According to r2SCAN, trigonal HfCrAs2 [P-3m1, No. 164] has a ρλ figure of merit along the worst transport axis of 52.3 ×10⁻¹⁶ Ω m². According to PBEsol, tetragonal SrNi2B2N [I4/mmm, No. 139] (same cell size and shape as SrRh2B2N) has a DOS near E_F (about ±0.2 eV) of 0.543 states/eV per atom, a Drude plasma energy ħω_p averaged over directions of 4.325 eV, an ab-plane unscreened plasma frequency of 4.580 eV, an unscreened plasma frequency along c of 3.761 eV, an orientation-averaged ρλ product of 11.17 10⁻¹⁶ Ω m² and a basal-plane ρλ of 9.757 10⁻¹⁶ Ω m². At the r2SCAN level, EuPaP2 [R-3m] shows a Fermi-level DOS including spin-orbit effects of 1.14 per eV per atom. At the HSE06 level, monoclinic Ge5P12Se5 [Pm, No. 6] shows a calculated energy gap of 1.07 eV. According to r2SCAN, melilite-type Ho2Be2GeO7 has an n-type DOS effective mass of 0.49 m_e, a conduction band effective density of states N_c at 300 K of 8.5e+18 cm^-3 and an energy offset of the second conduction band from the first of 0.95 eV. According to MACE-MPA-0 (machine-learned potential), cubic MnNi7 [Fm-3m, No. 225] (at 4 gigapascals) has a volume of 11.0 Å³ per atom. At the r2SCAN+rVV10 level, Fr2AgPuBr6 [Fm-3m] shows a saturation magnetisation μ_0M_s of 0.16 T. At the r2SCAN level, MoMn2 [Fd-3m] shows a zz component of the Mo electric-field-gradient tensor in its principal axis system of 2.70 ×10²¹ V/m², an EFG asymmetry parameter η at the Mo site of 0.03, a modulus of the molybdenum nuclear quadrupole coupling e²Qq/h of 1.43 MHz, a frequency of the uppermost Mo NQR line of 0.430 MHz, a zz component of the Mn electric-field-gradient tensor in its principal axis system of 0.88 ×10²¹ V/m² and an EFG asymmetry parameter η at the Mn site of 0.60. According to r2SCAN+rVV10, monoclinic Sr2AuP [P21/m, No. 11] has a ρ of 6.09 g/cc, an energy relative to the most stable decomposition products of 35 meV atom⁻¹ and a cohesive energy per atom of 3.86 eV per atom. According to r2SCAN+rVV10, tetragonal NaCuInAlTe4 [I-4, No. 82] has a ρ of 4.84 g/cc, an energy relative to the most stable decomposition products of 50 meV atom⁻¹ and a cohesive energy per atom of 3.23 eV per atom. According to r2SCAN with HSE06 band edges, C vacancy in 6H-SiC [P63mc] (site 2b at 1/3 2/3 0.04, in the growth that favours it most) has a charge-state +2 formation energy (E_F at the VB maximum) of 0.73 eV, a charge-state +1 formation energy (E_F at the VB maximum) of 2.42 eV, a charge-state 0 formation energy (E_F at the VB maximum) of 4.35 eV, a charge-state -1 formation energy (E_F at the VB maximum) of 7.16 eV and a charge-state -2 formation energy (E_F at the VB maximum) of 10.01 eV. At the r2SCAN+U level, NaNi3O6 [C2/m] shows a ρ of 4.38 g/cc and an energy relative to the most stable decomposition products of 76 meV atom⁻¹. According to r2SCAN+rVV10, monoclinic CsHg2Br5 [P21/m, No. 11] has an E_f of -0.95 eV per atom. At the PET-MAD-S 1.6 (machine-learned potential) level, monoclinic Na3Au3H4F2 [Cm, No. 8] (remark: without LO-TO splitting) shows a maximum zone-center phonon frequency (no LO-TO splitting) of 2251 cm-1. According to PBEsol, tetragonal Sc2Ti2Ni7Pd5 [I-42m, No. 121] (-1.5% (001) biaxial strain) has a DOS near E_F (about ±0.4 eV) of 0.730 states/eV per atom, a strain energy per atom of 4.945 meV atom⁻¹ and an average in-plane normal stress (+ tensile, − compressive) of -4.027 GPa. At the r2SCAN+U level, a (001) slab of Ruddlesden–Popper Sr2FeO3F (outermost layer F, subsurface Sr) shows a mean in-plane tensile surface stress of 1.1 N/m. According to r2SCAN+rVV10, trigonal Sr3TeSe2 [P-3m1, No. 164] (at T = 600 K) has a 50% thermal conductivity accumulation frequency of 64 cm-1 and a 90% thermal conductivity accumulation frequency of 114 cm-1. According to r2SCAN, Zr3Ta on top of HfO2 (remark: a learned potential made the glass; this method failed a lab check: effective work function on HfO₂) has a WF_eff of 3.47 eV. At the r2SCAN+rVV10 level, a self-trapped hole in Cu2HgSiTe3S [Cm] (remark: no self-trapped carrier was found) shows a self-trapping energy of 0.00 eV. According to r2SCAN, rhombohedral MgPdF6 [R-3, No. 148] has a bulk modulus K of 39 GPa. At the r2SCAN+rVV10 level, monoclinic Cs2Y2NpS6 [C2/m, No. 12] shows a conduction-band effective mass of 6.20 m_e. At the r2SCAN + SOC level, p-type carriers in tetragonal CuAlGeS4 [I-4, No. 82] shows a thermopower at 600 K for a doping level of 1e+18 cm⁻³ of 836 uV/K, a thermopower at 600 K for a doping level of 1e+19 cm⁻³ of 638 uV/K, a thermopower at 600 K for a doping level of 1e+20 cm⁻³ of 439 uV/K and a thermopower at 600 K for a doping level of 1e+21 cm⁻³ of 240 uV/K. At the r2SCAN0 level, o-Fe7C3 [Pnma, No. 62] (remark: it relaxed far from the starting structure) shows a length of lattice vector a of 4.669 Å, a unit-cell parameter b of 7.065 Å and a c lattice constant of 12.579 Å. As measured, it has a = 4.537, b = 6.892, c = 11.913 Å (diffraction, on the paper's own axes). At the r2SCAN+rVV10 level, Sr2SeAt2 [P-3m1] shows an n-type DOS effective mass of 1.4 m_e, a conduction band effective density of states N_c at 300 K of 4.3e+19 cm^-3, an energy offset of the second conduction band from the first of 1.74 eV, a hole eff. mass of 1.3 m_e, a DOS effective mass m*_DOS (holes) of 2.1 m_e and an effective valence band density of states (300 K) of 7.6e+19 cm^-3.